Calculated properties

formula, symmetry, system, method, result, measured
AgI, Fm-3m, no spin, r²SCAN+rVV10, volume 28.0 Å³ per atom, AgI (P6mm): volume = 34.45 Å³/atom (diffraction)
SrGaAsO, P6_3mc, -, "at 0 K, r²SCAN", largest clamped Pockels coefficient r 1.84 pm/V; clamped n³r in the best direction 23.5 pm/V; largest clamped n³r over the permittivity along the field 2.04 pm/V, -
ZrW2O6, P4_2/mnm, -, DFT (r2SCAN), density 8.75 g/cm³; energy above competing phases 185 meV/atom; cohesive energy 6.76 eV/atom; states at Fermi level 0.29 per eV per atom, -
cubic potassium hexachlorostannate(IV), -, -, r²SCAN+rVV10, energy of formation -1.79 eV per atom, formation enthalpy = -1477 kJ/mol (298 K)